First-principles data

Formula & Symmetry & System & measured & Theory & Energy of formation [eV per atom] \\
\hline
tetragonal Mg2Pt & I4/mcm & - & formation enthalpy = -195.6 kJ/mol (powder, 298 K, solution calorimetry in tin) & GGA-PBE & -0.70 \\
trigonal LiLuO2 & P3m1 & - & - & HSE & -2.97 \\
orthorhombic BaAuPb3 & Cmmm & - & - & r²SCAN & -0.42 \\
trigonal AlB2N2P & P3m1 & - & - & r²SCAN & -0.73 \\
KCuP & P63/mmc & - & - & r2SCAN+rVV10 & -0.31 \\
tetragonal PbSO4 & I41/a & - & PbSO4 (anglesite, Pnma): formation enthalpy = -919.94 kJ/mol (298 K) & r²SCAN & -1.56 \\
tetragonal NbO2I & P4mm & - & - & r2SCAN+rVV10 & -2.01 \\
orthorhombic La2Co3Si5 & Ibam & spin-unpolarized & - & r²SCAN & -0.61 \\